Computed values

Crystal, Space group, System, Method, Theoretical electronic band gap [eV], measured
Fe7SnN2, P4/mmm, -, HSE06 hybrid DFT, 0.00, -
ZnGeN2, I-42d, -0.5% biaxial strain in the (001) plane, PBE0, 3.72, "unstrained ZnGeN2 (Pna21): band gap = 3.2 eV (powder, diffuse reflectance at room temperature)"
Na9AcSi4S12, C2, -, r2SCAN meta-GGA, 3.19, -
Ba2VS4, I4/mmm, -, r2SCAN meta-GGA, 0.00, -
Mg4O(AsO4)2, P2_1/c, -, HSE06 hybrid DFT, 5.34, -
Pd3PtBi2, Immm, -, HSE06 hybrid DFT, 0.00, -
ZnHg2SSe2, Cmc21, on the lattice of CdHg2SSe2, HSE06 hybrid DFT, 0.59, -
SiF4, I-43m, -, DD-r²SCANH, 15.57, -